compound & space group & system & method & calculated minimum direct energy gap [eV] & measured \\
\hline
BiSbSe$_{2}$I$_{2}$ & Pmc2$_{1}$, No. 26 & - & DFT-PBE & 1.421 & - \\
rock-salt PbTe & - & (001) biaxial strain, ε = +1% & PW91 & 0.750 & unstrained PbTe (rocksalt, Fm-3m): smallest direct gap 0.32 eV (300 K, direct) \\
ZnTe & F-43m & +1.6% biaxial strain in the (001) plane & GW (G0W0@PBE) & 2.113 & unstrained ZnTe (cubic, F-43m): band gap 2.2 eV (298 K) \\
alpha-Si$_{3}$N$_{4}$ & - & ε_[0001] = -1.5%, uniaxial & PW91 & 4.500 & unstrained Si3N4 (P31c): optical gap 5.6 eV (powder, diffuse reflectance edge) \\
HfZrO$_{4}$ & R$\bar{3}$m, No. 166 & - & HSE06@PBE & 5.614 & - \\
zinc-blende AlP & F-43m & +1.5% biaxial strain in the (001) plane & TPSS & 3.275 & unstrained AlP (zincblende, F-43m): smallest direct gap 3.62 eV (298 K) \\
fluorite-type SrCl$_{2}$ & Fm$\bar{3}$m, No. 225 & ε_[111] = -4.5%, uniaxial & GW (G0W0@PBE) & 8.026 & unstrained SrCl2 (Fm-3m): band gap 7.5 eV (Cl K and L2) \\
ZnGeN$_{2}$ & R$\bar{3}$m, No. 166 & (0001) biaxial strain, ε = -3.6% & PBE0@PBE & 3.289 & unstrained ZnGeN2 (Pna21): band gap 3.4 eV (photoluminescence) \\
half-Heusler HfPdSn & F-43m & - & DFT-HSE06 & 1.782 & - \\
3C-SiC & F$\bar{4}$3m, No. 216 & (110) biaxial strain, ε = +3% & GW (G0W0@PBEsol) & 5.103 & unstrained SiC (cubic, F-43m): smallest direct gap 6.0 eV (300 K) \\
Föppl-structure LiO & - & (11$\bar{2}$0) biaxial strain, ε = -1.5% & DFT-PBEsol & 2.186 & unstrained LiO (P63/mmc): optical gap 3.0 eV (powder, 295 K, UV/Vis diffuse reflectance) \\
HfTi$_{3}$O$_{8}$ & Immm, No. 71 & - & DFT-PBEsol & 2.103 & - \\
InGa$_{3}$P$_{4}$ & P$\bar{4}$m2, No. 115 & - & DFT-HSE06 & 2.232 & - \\
Y2AlN3 & P-3m1 & - & GW (G0W0@PBE) & 2.140 & - \\
YSc$_{2}$N$_{3}$ & P$\bar{3}$m1, No. 164 & - & HSEsol & 1.732 & - \\
In$_{2}$AlP$_{2}$As & I$\bar{4}$m2, No. 119 & - & GW (G0W0@PBE) & 1.580 & - \\
Cd$_{2}$HgS$_{3}$ & P3m1, No. 156 & - & WC & 0.297 & - \\
zinc-blende AlAs & - & ε_[001] = +4.5%, uniaxial & PBE0 & 3.256 & unstrained AlAs (zincblende, F-43m): smallest direct gap 3.0 eV \\
zinc-blende CuI & - & - & DFT-PBEsol & 1.170 & band gap 3.1 eV (approximate value) \\
ScCu$_{3}$In$_{2}$O$_{6}$ & C2/m, No. 12 & ε_[010] = +1%, uniaxial & PBEsol+U & 1.649 & - \\
hexagonal GaN & - & -2.25% biaxial strain in (0001), no Poisson relaxation & HSE06@PBE & 3.475 & unstrained GaN (wurtzite, P63mc): band gap 3.4 eV (at Γ) \\
MgO & Fm-3m & +2% biaxial strain in the (110) plane, other dimensions held & r2SCAN+rVV10 & 5.285 & unstrained MgO (rock-salt, Fm-3m): band gap 7.8 eV (approximate) \\
cubic BaTiO$_{3}$ & Pm$\bar{3}$m, No. 221 & - & vdW-DF-cx & 1.914 & band gap 3.41 eV (thermal gap from high-temperature equilibrium conductivity (above 600 C), conductivity minimum vs PO2) \\
WMoSe$_{4}$ & Pmmn, No. 59 & atomically thin sheet, 3 ML & PBE0@PBE & 2.358 & bulk WMoSe4 (alloy, P63/mmc): smallest direct gap 1.6 eV (80 K, reflectance) \\